Formula & Space group & System & Functional & Volume [Å^3/atom] & measured \\
\hline
Cu2PdH2 & I4/mmm & - & PBE & 9.1 & - \\
K$_{3}$Cu$_{2}$O$_{4}$ & #63 & - & r2SCAN & 16.3 & - \\
Na2LiGaH6 & Fm-3m & - & PBEsol & 9.7 & - \\
Mn3Co3SiP2 & P-6 & - & PBE & 11.5 & - \\
ZrTiNi$_{2}$Sn$_{2}$ & #115 & - & PET-OMAD-S (machine-learned potential) & 17.8 & - \\
Rb2CdIn4As & P4mm & - & r2SCAN+rVV10 & 30.2 & - \\
NaBa$_{2}$PuO$_{6}$ & #225 & - & r2SCAN & 15.5 & - \\
PbCdTeO$_{6}$ & #163 & - & r2SCAN+rVV10 & 12.6 & - \\
α-NbO(PO$_{4}$) & - & - & r2SCAN+rVV10 & 11.8 & volume = 11.97 Å³/atom (298 K, diffraction) \\
LiRaBr$_{3}$ & #167 & - & r2SCAN+rVV10 & 28.6 & - \\
AcHO & #215 & - & r2SCAN & 17.8 & - \\
KTaN$_{2}$ & #122 & - & r2SCAN+rVV10 & 18.1 & - \\
delta′-LiAl3 & Pm-3m & - & PET-OMat-S (machine-learned potential) & 16.3 & - \\
Ga$_{2}$GeSiO$_{7}$ & #8 & - & PBE & 11.5 & - \\
HgTiO$_{3}$ & #167 & - & r2SCAN+rVV10 & 11.3 & - \\
Li$_{2}$MgIr & #225 & - & PBE & 14.1 & - \\
GeS$_{2}$ & #36 & - & r2SCAN & 24.3 & GeS2 (I-42d): volume = 22.88 Å³/atom (diffraction) \\
β-cristobalite SiO$_{2}$ & #122 & - & LDA & 14.7 & SiO2 (P3221): volume = 12.57 Å³/atom (diffraction) \\
YGa$_{2}$ & #191 & - & PET-OMat-S (machine-learned potential) & 21.1 & volume = 21.05 Å³/atom (diffraction) \\
RbYTe$_{5}$ & #100 & - & r2SCAN+rVV10 & 34.7 & - \\
TlAsTeO$_{6}$ & #149 & - & r2SCAN & 15.5 & - \\
fcc Ir & #225 & - & TPSS & 14.3 & volume = 14.15 Å³/atom (diffraction) \\
CaP5 & P21/m & - & PBEsol & 19.2 & - \\
Pd$_{2}$GeSi & #25 & - & MACE-MPA-0 (machine-learned potential) & 15.0 & - \\
γ-TiAl & #123 & -1.5% (001) biaxial strain & PET-OMAD-S (machine-learned potential) & 15.5 & - \\
MgNi$_{11}$H$_{6}$ & #164 & - & PBE & 8.2 & - \\
Ba3BiO3Br3 & Pnma & - & r2SCAN+rVV10 & 27.1 & - \\
Rb$_{2}$NiMnCl$_{6}$ & #123 & - & r2SCAN+U & 24.5 & - \\
CrUO$_{6}$ & #84 & - & r2SCAN+U & 17.2 & - \\
Ta$_{2}$NbSi & #82 & - & r2SCAN & 16.9 & - \\
hcp La & P63/mmc & -1.5% biaxial strain in the (10-10) plane & PET-MAD-S 1.6 (machine-learned potential) & 36.0 & unstrained La (Fm-3m): volume = 37.03 Å³/atom (diffraction) \\
Sr2LaInSe4 & Cmmm & - & r2SCAN+rVV10 & 30.9 & - \\